formula  space group  functional  result  experiment
YPdAu2  Pmmn  DFT-r2SCAN  E above hull 3 meV per atom; cohesive energy 4.58 eV per atom; DOS at the Fermi level 0.34 per eV per atom; unenhanced Sommerfeld coefficient γ 3.20 mJ/(mol K²); D_calc 13 g/cm^3; formation energy E_f calculated with spin–orbit coupling (SOC) -0.824 eV per atom  -
YB2C2  I4/mcm, no. 140  DFT-r2SCAN  E above hull 13 meV per atom; cohesive energy 6.87 eV per atom; DOS at the Fermi level 0.15 per eV per atom; unenhanced Sommerfeld coefficient γ 1.80 mJ/(mol K²); D_calc 4.37 g/cm^3  YB2C2 (P4/mbm): Sommerfeld coefficient 3.15 mJ/(mol K²) (below 1.6 K, by heat capacity, on a textured polycrystal)